Calculations on Li₅NCl₂ in R3̄m with optB86b-vdW yield a total magnetic moment per atom of 0.00 Bohr magnetons per atom. Calculations on Cs2MgSi4Te8 in I-42m with DFT-r2SCAN yield a total magnetic moment per atom of 0.00 Bohr magnetons per atom. Calculations on AgPtAuO₄ in P2/m with DFT-r2SCAN yield a total magnetic moment per atom of 0.00 Bohr magnetons per atom. With PBEsol+SOC, we obtain for Ba2LaRuO6 in R-3 (+2% uniaxial strain along [11-20]) (remark: not the ground state) a total magnetic moment per atom of 0.30 Bohr magnetons per atom. With LAK, we obtain for TiCu2Al in P4/mmm a total magnetic moment per atom of 0.23 Bohr magnetons per atom. With HSE03, we obtain for a (112̄0)-oriented surface of Mn₂AuC in R3̄m (film thickness 8.6 Å) a total magnetic moment per atom of 1.63 Bohr magnetons per atom. With DFT-r2SCAN, we obtain for CrNpOSe₂ in C2/m a total magnetic moment per atom of 1.40 Bohr magnetons per atom. Calculations on 6H-RbMnCl₃ with r²SCAN+U+rVV10 yield a total magnetic moment per atom of 0.00 Bohr magnetons per atom. Calculations on FeIrZn in Cmcm with DFT-r2SCAN yield a total magnetic moment per atom of 0.00 Bohr magnetons per atom. With DFT-r2SCAN, we obtain for PbPdF₆ in R3̄ a total magnetic moment per atom of 0.00 Bohr magnetons per atom. With DFT-r2SCAN, we obtain for Ca₈TaNb₇O₂₄(O₂)₄ in P1 a total magnetic moment per atom of 0.00 Bohr magnetons per atom. With DFT-PBEsol, we obtain for KSmO₂ in R3̄m a total magnetic moment per atom of 1.25 Bohr magnetons per atom. With DFT-r2SCAN, we obtain for NaCrTe2 in P63/mmc a total magnetic moment per atom of 0.00 Bohr magnetons per atom. In experiments on NaCrTe2 (P-3m1), the saturation moment per atom is 0.65 μB (single crystal, in a saturating field, 2 K, SQUID magnetometry). With DFT-r2SCAN, we obtain for Sc₇O₆N₂ in Cmcm a total magnetic moment per atom of 0.00 Bohr magnetons per atom. Calculations on LuCoC2 in Amm2 with B3LYP yield a total magnetic moment per atom of 0.00 Bohr magnetons per atom. Calculations on Lu₂HgSe₂S₂ in R3̄m with r²SCAN+rVV10 yield a total magnetic moment per atom of 0.00 Bohr magnetons per atom.